Measurements on unstrained AlP (cubic, F-43m) find a density of 2.4 g/cm³ (300 K). With PBEsol, we obtain for zincblende AlP (biaxial ε∥ = -1%, (001) plane) a density of 2.374 g/cm³, a mean distance to the nearest neighbour of 2.361 Å, a shortest distance from P to its first shell of neighbours of 2.361 Å, a longest distance from P to its first shell of neighbours of 2.361 Å and a strain normal to the (001) plane of 1.024 %.
In the lab, unstrained Si3N4 (β, P63/m) shows a = 7.606 Å and a density of 3.2 g/cm³ (whisker). Calculations on β-Si3N4 (biaxial ε∥ = +2%, (0001) plane) with PBE yield a lattice constant a of 7.814 Å, a lattice constant c of 2.905 Å, a density of 3.033 g/cm³, a mean distance to the nearest neighbour of 1.759 Å, a shortest distance from Si to its first shell of neighbours of 1.758 Å and a longest distance from Si to its first shell of neighbours of 1.773 Å.
Calculations on alpha-AlLiO2 ([0001], [1-100] shear strain component = +1.12%) with PBE+D3 yield a calculated smallest direct gap of 6.596 eV.
Calculations on Heusler SnPd2Lu with r²SCAN yield a share of sunlight that a flat surface absorbs of 43 %, a plasmonic quality −ε1/ε2 at 633 nm of 0.46, a reflectance at 633 nm of 62 %, a transmittance of daylight through a film 10 nm thick of 34 %, a contrast of the reflectance between polarisations at 633 nm of 0 points and a mean ε2 of the transitions between bands from 800 to 2500 nm of 23.0.
With HSE06, we obtain for HgTl2S2 (Cmce) a calculated band gap of 1.76 eV.
Experimentally, unstrained CaO (Fm-3m) has a volume of 13.95 Å³/atom (298 K, diffraction). With r²SCAN, we obtain for rock-salt CaO (Fm-3m) (+1.2% biaxial strain in the (001) plane) a volume of 14.1 Å³ per atom.
With LDA, we obtain for Mg2GeO4 (Fd-3m) a mean electron effective mass of 0.33 electron masses.
With PBEsol, we obtain for BeK4Sb2 (R-3m) (remark: doubtful) a hole mass (harmonic mean over directions) of 1.687 m_e.
Calculations on ZrNBr (Pmmn) with r2SCAN+rVV10 yield a net magnetic moment of 0.00 μB per atom.
With r2SCAN+D3, we obtain for LiCl·6H2O (C2) a density of 1.66 g/cm³ and an energy above competing phases of 26 meV/atom.
Calculations on ordered Mg2.5Hg0.5In1.5Al0.5 (R3m) with PBE yield a density of 5.12 g/cm³, an energy above competing phases of 57 meV/atom, a cohesive energy of 1.87 eV/atom and a states at Fermi level of 0.40 per eV per atom.
Calculations on tetragonal TiSnO3 (P4mm) with r2SCAN+rVV10 yield a density of 5.52 g/cm³, an energy above competing phases of 90 meV/atom and a cohesive energy of 5.91 eV/atom.
Calculations on BiTe2 (P-3m1) (wavelength: 250, thickness: 10) with PBEsol yield a yellowness b* of 0.00, a chroma C* of 0.00, a share of sunlight that a flat surface absorbs of 16 %, a transmittance of daylight through a film 10 nm thick of 21 %, a width of the hyperbolic range of photon energy of 0.00 eV and a contrast of the reflectance between polarisations at 250 nm of 8 points.
Calculations on W2TaN3 (P-6m2) with PET-MAD-S 1.6 (machine-learned potential) yield a lowest optical phonon at the zone centre (negative if imaginary) of 75.80 cm⁻¹.
With r²SCAN, we obtain for TlCd2Zr (P4/mmm) a density of 9.96 g/cm³, a cohesive energy of 2.63 eV/atom and a states at Fermi level of 0.38 per eV per atom.
Calculations on a (0001)-oriented InScO3 surface (R-3) (14.3-Å-thick slab) with r²SCAN yield a mean distance to the nearest neighbour of 2.069 Å, a distance between the film's outermost nuclei of 12.34 Å and a shortest distance between two atoms of 1.987 Å.